DFT results

crystal, space group, system, lab value, method, remark, result
sodium lanthanum iron chloride Na₂La₂Fe₂Cl₃, P3̄m1, -, -, r²SCAN, -, calculated density 4.26 g/cc; energy above the convex hull of competing phases 45 meV/atom; E_coh 3.89 eV/atom; density of states at the Fermi energy 0.20 per eV per atom
silver(I) oxide, -, "(111) film, ~11 Å thick, outermost O replaced by Se", -, r²SCAN, -, IP 5.25 eV
B₂AsSb, R3m, uniaxially strained by +1.5% along [0001], -, PBEsol, -, hole eff. mass (directional harmonic avg.) 0.226 m0; isotropic shear modulus μ (Hill approximation) 99.59 GPa; Hill Young's modulus EH 231.0 GPa; C11 259.0 GPa; C12 49.15 GPa
CsLa3O5, R3m, -, -, HSE06, -, "calculated smallest direct band-gap energy Eg,dir 4.19 eV"
CeNH, F4̄3m, -, -, derived from PBEsol and from the RPA on formation and cohesion (on PBE's orbitals), -, RPA correction to E_form -0.02 eV/atom
FeRuF8, C2/m, -, -, r2SCAN+U, -, V/N 15.6 Å^3/atom
Li-Mn-Pt-Sn compound LiMnPtSn, F4̄3m, -, -, r²SCAN, -, calculated density 9.79 g/cc; energy above the convex hull of competing phases -42 meV/atom; E_coh 4.06 eV/atom; density of states at the Fermi energy 0.24 per eV per atom
rock-salt zirconium nitride, Fm3̄m, -, volume 11.99 Å³/atom (diffraction), MS2, -, V/N 11.9 Å^3/atom
rock-salt sodium bromide, -, -, volume 26.64 Å³/atom (diffraction), PBEsol, -, V/N 26.1 Å^3/atom
H₃CO–Si(NH)(O)–S–Si–H surface dimer under −1% strain, -, -, -, r2SCAN ΔSCF with a full core hole, -, O 1s BE shift 0.57 eV; left-atom Si 2p BE shift 2.66 eV
thallium indium selenide Tl₃In₅Se₈, P422, -, -, r2SCAN+rVV10, -, V/N 27.7 Å^3/atom
vanadium zirconium nitride VZr₂N₃, P3̄m1, -, -, PBEsol, doubtful, formation enthalpy -1.61 eV/atom
delta′-niobium nitride, P6₃/mmc, -1% equibiaxial strain in (0001), -, PBEsol, -, ρ0λ within the basal plane 25.09 10⁻¹⁶ Ω m²; c-axis resistivity scaling figure of merit (ρ0λ) 17.02 10⁻¹⁶ Ω m²; strain-induced change in total energy 4.915 meV/atom; mean in-plane stress (negative in compression) -7.839 GPa
cobalt manganese chromium oxide CoMn₂Cr₂O₈, Imm2, -, -, r²SCAN, -, calculated density 4.81 g/cc; energy above the convex hull of competing phases 31 meV/atom; E_coh 5.19 eV/atom
arsenic(III) chloride, P2₁2₁2₁, -, -, r2SCAN+D4, -, calculated density 2.65 g/cc; energy above the convex hull of competing phases -167 meV/atom
Fe-Rh-Al compound FeRhAl₂, I4/mmm, -, -, r²SCAN, -, maximum local magnetic moment 2.16 μ_B; magnetisation μ0M 0.00 T; magnitude of the spin polarization at the Fermi level 0.0 %; energy of the lowest non-ferromagnetic order relative to the ferromagnetic state -175.7 meV per magnetic atom
hexagonal boron nitride, -, gap: G0W0, exciton binding energy 0.13 eV (hexagonal), the Bethe-Salpeter equation (on r2SCAN's bands), -, S1 exciton binding energy (BSE) 1.012 eV; E(first bright exciton) − E(S1) 71 meV; energy difference ΔE between the first non-dark singlet state and the lowest singlet state 71 meV; first bright exciton's total oscillator strength 25.96 per nm³; polarization-maximized oscillator strength of the lowest bright excitonic transition 38.9 per nm³; E(S1) − E(T1) 118.8 meV
Pt2Mo-type VNi2, Immm, -, -, r²SCAN, -, formation enthalpy -0.23 eV/atom
Mg3Pd2AgH3, Pmmm, -, -, r²SCAN, -, calculated density 5.93 g/cc; energy above the convex hull of competing phases 77 meV/atom; E_coh 2.91 eV/atom; density of states at the Fermi energy 0.19 per eV per atom
Nb2ClF7, Cm, -, -, r2SCAN+rVV10, -, calculated density 3.73 g/cc; E_coh 5.12 eV/atom
2H-tin disulfide, -, -, -, PBEsol+D3, -, V/N 21.7 Å^3/atom
Pt-In compound PtIn₂, Fm3̄m, -, -, optB88-vdW, -, formation enthalpy -0.46 eV/atom
NbNI, -, "sheet, parallel bilayer, I-on-Nb stacking", -, rev-vdW-DF2, -, DOS within ~0.2 eV of EF 0.545 states/eV per atom
Heusler YCu₂In, -, -, volume 17.98 Å³/atom (diffraction), PBE, -, V/N 18.4 Å^3/atom